- trirutile-type Bi2MgO6, start: HSE06: G0W0@HSE06 least direct gap by G0W0 from HSE06 1.66 eV, excess of the least direct gap over the band gap by G0W0 from HSE06 0.00 eV [experiment: optical gap 1.8 eV (at an unstated temperature, on a degenerate n-type polycrystal)]
- Na15Sn4ReO18F2 (P-1): G0W0@HSE06 least direct gap by G0W0 from HSE06 5.27 eV, excess of the least direct gap over the band gap by G0W0 from HSE06 0.01 eV